DFT results

HSE run on Na2TlScBr6 (R3) finished: calculated E_gap = 3.99 eV
r²SCAN run on Tl2CaCdF6 (P4/mmm) finished: calculated E_gap = 4.37 eV
MS-B86bl run on Co3Pt (Pmmn) finished: calculated E_gap = 0.00 eV
GW (G0W0@HSE06) run on GaBP2 (P-4m2), under uniaxial strain of -0.8% in the [100] direction finished: calculated E_gap = 1.42 eV
vdW-DF-cx run on LaOsAl4 (Pmma), -1.2% (010) biaxial strain finished: calculated E_gap = 0.00 eV
HSE run on Sc6SbSe5 (C2/m), (010) surface, 5.8 Å film finished: calculated E_gap = 0.00 eV
HSE run on CuGa(Te1−xSx)2 (x = 0.896) (I-42d), disordered solid solution finished: calculated E_gap = 1.94 eV
LAK run on TaMo3Se7Te (P3m1) finished: calculated E_gap = 0.00 eV
HSE run on ZrRh4Zn2Ge (P4/mmm) finished: calculated E_gap = 0.00 eV
HSE run on Ba3PI2 (C2/m) finished: calculated E_gap = 0.00 eV
HSE run on Tl4Sc3NpSe8 (R-3m) finished: calculated E_gap = 1.19 eV
HSE run on Sc2Ag2Cu2CdIn (P-4m2) finished: calculated E_gap = 0.00 eV
HSE run on MgRhN (P4_2/mmc) finished: calculated E_gap = 0.00 eV
M06 run on ordered BeSe0.25Te0.75 (P-4m2), external pressure of 2 GPa finished: calculated E_gap = 3.45 eV
OFR2 run on ordered Zn0.5Cd0.5As2 (P222_1), (2+2) SL finished: calculated E_gap = 0.41 eV
r²SCAN+rVV10 run on ordered Mg0.25Hg0.75O (C2/m) finished: calculated E_gap = 1.93 eV
HSE run on Na2Nb3F9 (C2/m) finished: calculated E_gap = 2.23 eV
HSE run on trirutile cobalt tantalate finished: calculated E_gap = 3.94 eV; vs experimental value: band gap = 3.22 eV (trirutile, powder, UV-Vis diffuse reflectance)
HSE run on NH4La(SO4)2 (ammonium lanthanum sulfate) (P2_1/m) finished: calculated E_gap = 7.50 eV
HSE run on Ra2CeOsO6 (Fm-3m) finished: calculated E_gap = 1.13 eV
r²SCAN+rVV10 run on Ba2MnTe3 (Pnma) finished: calculated E_gap = 1.57 eV
HSE03 run on A15 Nb3Pt finished: calculated E_gap = 0.00 eV; vs experimental value: band gap = 0 eV (A15, a metal, no gap)
HSE run on MoFe2P12 (Pbcn) finished: calculated E_gap = 0.64 eV
r²SCAN+D3(BJ) run on ZrGe2SSe5 (Cm) finished: calculated E_gap = 0.28 eV
CAM-B3LYP+SOC run on ordered GeS0.4Se0.6 (I4/mmm) (remark: doubtful: this method may have relaxed the cell to another structure than the given one) finished: calculated E_gap = 2.99 eV
r²SCANh run on C12H10Cl2HgN2O4 (P-1), -4.5% biaxial strain in the (001) plane finished: calculated E_gap = 3.46 eV
HSE run on In7Cl9 (Pa-3) finished: calculated E_gap = 2.71 eV
HSE run on AgZn2AlS4 (I-42m) finished: calculated E_gap = 3.09 eV
HSE run on FrNO2 (P3_121) finished: calculated E_gap = 4.25 eV
HSE run on MgCr2S4 (magnesium thiochromite) (Fd-3m) finished: calculated E_gap = 2.40 eV
LDA run on Ca2AsI (P3m1) finished: calculated E_gap = 1.89 eV
LDA run on CaTaN2 (R-3m) finished: calculated E_gap = 0.00 eV